Calculated properties

LDA+U predicts that TiO₂ (C2/m) has an average volume per atom of 11.7 Å3/atom. As measured, TiO2 (P42/mnm) has a volume of 10.39 Å³/atom (diffraction).
DFT (r2SCAN) gives ZrRh₂Cu (I4/mmm) an average volume per atom of 15.1 Å3/atom.
PET-OMat-S (machine-learned potential) gives SrInSn (P6₃mc) an average volume per atom of 31.0 Å3/atom.
DFT (r2SCAN) gives SrLu2O4 (Cmcm) an average volume per atom of 14.1 Å3/atom.
r2SCAN+rVV10 predicts that Hg₃PuSe₂Cl₆ (C2/m) has an average volume per atom of 28.2 Å3/atom.
DFT (r2SCAN) predicts that WRh₆Pt₂ (C2/m) has an average volume per atom of 14.2 Å3/atom.
r2SCAN+rVV10 gives Sr₂Pd₃Sb₃ (Immm) an average volume per atom of 24.6 Å3/atom.
DFT (r2SCAN) gives Sr₂AgPdAu₈ (P6̄m2) (1/1 SL) an average volume per atom of 21.0 Å3/atom.
MACE-MPA-0+D3(BJ) (machine-learned potential) gives C₆H₁₂N₄O₈Si (P1̄) (remark: doubtful: it relaxed to a cell whose proportions differ from the given one's by over 8%) an average volume per atom of 10.9 Å3/atom. Experimentally, C6H12N4O8Si (P-1) has a volume of 10.42 Å³/atom (173 K, diffraction).
DFT (PBEsol) gives La₆IrO₁₂ (R3̄) an average volume per atom of 15.6 Å3/atom.
MS-B86bl predicts that Lu₂S₃ (R3̄) has an average volume per atom of 24.9 Å3/atom.
r2SCAN+rVV10 gives Ba₂PtIn (Cm) an average volume per atom of 40.7 Å3/atom.
MACE-MPA-0 (machine-learned potential) predicts that Cd₂Be₃Se₅ (I4̄m2) has an average volume per atom of 21.9 Å3/atom.
MACE-MPA-0 (machine-learned potential) gives Nb₂Ni (P4/nmm) an average volume per atom of 15.8 Å3/atom.
DFT (r2SCAN) predicts that RbKMgH₄ (Cmcm) has an average volume per atom of 16.5 Å3/atom.
DFT (r2SCAN) gives Sr₄AgIn₁₂ (Im3̄m) an average volume per atom of 27.6 Å3/atom.